NH4ScAs2O7 (P21/c)
functional: HSE06 hybrid DFT
calculated minimum direct energy gap: 5.96 eV
calculated E_g (with SOC): 5.90 eV

NiPd4AlP (P4/mmm)
functional: r2SCAN meta-GGA
ρλ along the worst axis: 38.9 ×10⁻¹⁶ Ω m²

LiSr2La2RuO8 (Imm2)
functional: r2SCAN meta-GGA
energy above the convex hull: 23 meV/atom
cohesive energy per atom: 5.79 eV/atom
mass density: 6.05 g/cc

TaZn8 (I4/mmm)
functional: r2SCAN meta-GGA
density of states at the Fermi energy including spin-orbit interaction: 0.40 per eV per atom
cohesive energy with SOC: 2.11 eV/atom

SnGe2Si (I-42d)
functional: HSE06 hybrid DFT
magnetization M: 0.00 μ_B/atom

CrSBr (C2/m)
functional: HLE17
magnetization M: 1.00 μ_B/atom
measured: CrSBr (orthorhombic layered van der Waals, Pmmn): saturation moment per atom = 0.9167 μB (single crystal, in a saturating field, magnetization)

zinc blende GaP (F-43m), Cd substitutional on Ga next to an O substitutional on P
functional: r2SCAN meta-GGA
complex binding energy (isolated defects minus complex) for Cd_Ga^{-} + O_P^{+} → (Cd_Ga–O_P)^{0}: 1.14 eV
complex binding energy (isolated defects minus complex) for Cd_Ga^{-} + O_P^{-} → (Cd_Ga–O_P)^{2-}: 0.28 eV

Cd2TeSe (P-4m2), Se on Cd's site
functional: HSE06 hybrid DFT
remark: further charges may be stable
(+/0) donor level above the valence band: 0.17 eV
(+/0) donor level below the conduction band: 1.19 eV

rhombohedral NaScO2(0001)/TiO2(101) [P4_2/mnm] interface
functional: r²SCAN+rVV10
work of interfacial separation: 0.434 J m⁻²
shortest nearest-neighbor distance across the interface: 2.35 angstrom
dipole potential step across the interface: -2.64 eV

Bi3SbS6 (P2_1/m)
functional: r²SCAN shifted to the HSE06 gap+SOC
refractive index extrapolated to infinite wavelength: 3.57
ε_inf: 12.8
real part of the complex refractive index at 589 nm: 4.40
zero-frequency electronic birefringence Δn(0): 0.355
birefringence Δn at 589 nm: 0.597
threshold energy for direct absorption of 1 per micrometer: 1.34 eV

TiV6Mo2 (C2/m)
functional: r2SCAN meta-GGA
Ti-site V_zz: -1.24 ×10²¹ V/m²
EFG asymmetry parameter η at the Ti site: 0.69
Ti NQCC (absolute value): 7.41 MHz
highest pure quadrupole resonance frequency of titanium: 1.51 MHz
Mo-site V_zz: 1.79 ×10²¹ V/m²
EFG asymmetry parameter η at the Mo site: 0.85

VIrGe (F-43m)
functional: r²SCAN shifted to the HSE06 gap
refractive index extrapolated to infinite wavelength: 4.64
ε_inf: 21.5
real part of the complex refractive index at 589 nm: 6.89
threshold energy for direct absorption of 1 per micrometer: 1.89 eV
calculated excess of the optical onset over the energy gap: 0.63 eV
threshold energy for direct absorption of 10 per micrometer: 1.90 eV

AgC3N2H6S (P-1)
functional: r²SCAN+rVV10
in-plane conduction-band effective mass: 0.92 m_e
electron effective mass m_n* (density of states): 1.5 m_e
conduction-band effective DOS at 300 K: 4.4e+19 per cm³
energy separation to the next conduction band: 0.74 eV
valence-band hole effective mass: 4.4 m_e
in-plane m_h*: 3.6 m_e

Ti2MnFe (P4/mmm)
functional: r2SCAN meta-GGA
mean Ti Bader volume: 9.8 Å³
mean Mn Bader volume: 16.0 Å³
mean Fe Bader volume: 16.6 Å³

AgMoO2(PO4) (P2_1/c), Cd substitutional on Ag, crystallographic site 4e, x/a = 0.37, y/b = 0.7, z/c = 0.86
functional: r²SCAN with HSE06 band edges
remark: further charges may be stable
number of unpaired electrons (q = +1): 0.00
number of unpaired electrons (q = 0): 1

Mg2MnWO6 (P2_1/c)
functional: r²SCAN+U
Mg-site V_zz: -1.85 ×10²¹ V/m²
EFG asymmetry parameter η at the Mg site: 0.33
Mg NQCC (absolute value): 8.89 MHz
highest pure quadrupole resonance frequency of magnesium: 2.61 MHz
Mn-site V_zz: -7.21 ×10²¹ V/m²
EFG asymmetry parameter η at the Mn site: 0.84

K2PuO4 (I4/mmm)
functional: r2SCAN meta-GGA
calculated band-gap energy: 0.54 eV

BaCuScTe3 (Cmcm)
functional: r²SCAN+rVV10
remark: without LO-TO splitting
top zone-centre optical mode: 216 1/cm

V2TiReS8 (Pmm2)
functional: DFT-LDA
N(E) within ~0.4 eV of E_F: 0.339 states/eV per atom
spin polarization near the Fermi level: 12.71 %
maximum spin magnetic moment on a single atom: 0.752 Bohr magnetons

AgInI2 (C2/m)
functional: r²SCAN+rVV10
volume per atom: 36.8 Å^3/atom

ordered Sn0.5Ge0.5 (Cm), neutral Ge vacancy defect (next to 1 Ge and 3 Sn), supercell of 36 atoms, under tin-rich conditions
functional: r2SCAN meta-GGA
defect formation enthalpy ΔH_f: 2.00 eV

beta-Ga2O3, Na interstitial
functional: r²SCAN with HSE06 band edges
(+/0) donor level below the conduction band: 0.03 eV

fresnoite-type Ba2TiGe2O8 (P4bm), (110) face, terminated by a half-occupied layer of O, with Ti2O2 beneath, from the bulk band edges
functional: r2SCAN meta-GGA
surface ionisation energy: 7.82 eV

BaCr(BO3)2 (P-1)
functional: r²SCAN+U
E_f: -2.67 eV/atom